formula; space group; system; expt.; theory; remark; result
orthorhombic CoMn₂; Imma; -; -; r2SCAN; -; "elastic stiffness C11 163 GPa; elastic stiffness C12 88.9 GPa; elastic stiffness C13 101 GPa; elastic stiffness C22 260 GPa; elastic stiffness C23 32.5 GPa; elastic stiffness C33 247 GPa"
cubic AgAlCaY; F-43m; neutral antisite Al on the Ag sublattice (Al_Ag), 32-site supercell; -; r2SCAN; -; "mean outward NN displacement Δr around the defect 0.015 Å; largest displacement of a host atom 0.027 Å"
monoclinic AgAsCO; P2₁/m; -; -; HSE06+D3; -; lowest zone-centre optic mode frequency (negative when imaginary) 32.47 cm^-1
hexagonal Be(10-11) on top of monoclinic CuNbO₃(110); -; -; -; r2SCAN+rVV10; this method failed a lab check: work of separation; work of separation per unit area 1.81 J m⁻²
VWRhPd; Pmmm; -; -; HSE12; -; calculated bandgap energy 0.00 eV
tetragonal Ga₂GeZr₅; I4/mcm; -; -; r2SCAN; -; "Zr 4d PDOS per atom integrated over occupied states 3.0; occupied Zr 4d band center relative to the Fermi level -1.60 eV; Ga 4s PDOS per atom integrated over occupied states 1.1; occupied Ga 4s band center relative to the Fermi level -6.65 eV; Ga 4p PDOS per atom integrated over occupied states 2.4; occupied Ga 4p band center relative to the Fermi level -2.18 eV"
triclinic FLa₃Mo₄O₁₆; P-1; substitutional Mg on the La site (Mg_La), lattice site 2i, frac. coords [0.22, 0.72, 0.38]; -; r2SCAN with HSE06 band edges; further charges may be stable; "ZPL (e⁻ capture at q = 0) 3.82 eV; Franck–Condon relaxation energy on electron trapping by the 0 charge state 1.45 eV; average phonon energy ⟨ħω⟩ for electron trapping at a defect of charge 0 64 meV; classical electron capture barrier ΔEb (initial charge 0) 0.97 eV; PL peak position for radiative electron capture by the 0 charge state 2.37 eV; luminescence band width at 300 K for capture of an electron by the defect with charge 0 0.78 eV"
WC-type tantalum(IV) carbide; -; -; -; LDA; -; lowest zone-centre optic mode frequency (negative when imaginary) 516.9 cm^-1
rhombohedral CoCr₃Na₃Se₈; R-3m; -; -; r2SCAN + SOC; -; "magnetocrystalline anisotropy energy per unit volume -1.47 MJ/m³; MCA energy -0.98 meV per magnetic atom; magnetic polarization J (spin only) 0.30 T"
chalcopyrite magnesium silicon diphosphide; -; uniaxial [110] strain of -2%; -; r2SCAN; without LO-TO splitting; highest phonon wavenumber at q = 0 (without LO–TO splitting) 483 cm^-1
FrTl2NbS4; I-42m; -; -; r2SCAN+rVV10; -; "electron DOS mass mde 3.9 mₑ; effective conduction band density of states (300 K) 1.9e+20 per cm³; ΔE to next CB 0.00 eV; mh 0.83 mₑ; hole DOS effective mass 1.7 mₑ; valence band effective density of states Nv at 300 K 5.5e+19 per cm³"
Y3AuAl3Si2; P-62m; -; -; SevenNet-l3i5 (machine-learned potential); without LO-TO splitting; highest phonon wavenumber at q = 0 (without LO–TO splitting) 258 cm^-1
rhombohedral B₂Ba₂MnO₆; R-3m; T = 300 K; -; r2SCAN+U; -; "a-axis lattice thermal conductivity 1.7 W/(m K); lattice thermal conductivity along the b axis 1.7 W/(m K); lattice thermal conductivity κl in the c direction 1.0 W/(m K)"
tetragonal scheelite BiVO4; I41/a; +1.5% biaxial strain in the (110) plane; unstrained BiVO4 (Pbcn): volume = 13.51 Å³/atom (diffraction); optB88-vdW; -; cell volume per atom 13.5 Å³ per atom
AlCrF6; R-3; at 600 K; -; r2SCAN+U; -; "a-axis lattice thermal conductivity 6.4 W/(m K); lattice thermal conductivity along the b axis 6.4 W/(m K); lattice thermal conductivity κl in the c direction 9.5 W/(m K)"
CH8BLiN2O; C2/c; -; -; r2SCAN+rVV10; -; "electron DOS mass mde 3.5 mₑ; effective conduction band density of states (300 K) 1.6e+20 per cm³; ΔE to next CB 0.00 eV; mh 14 mₑ; hole DOS effective mass 15 mₑ; valence band effective density of states Nv at 300 K 1.4e+21 per cm³"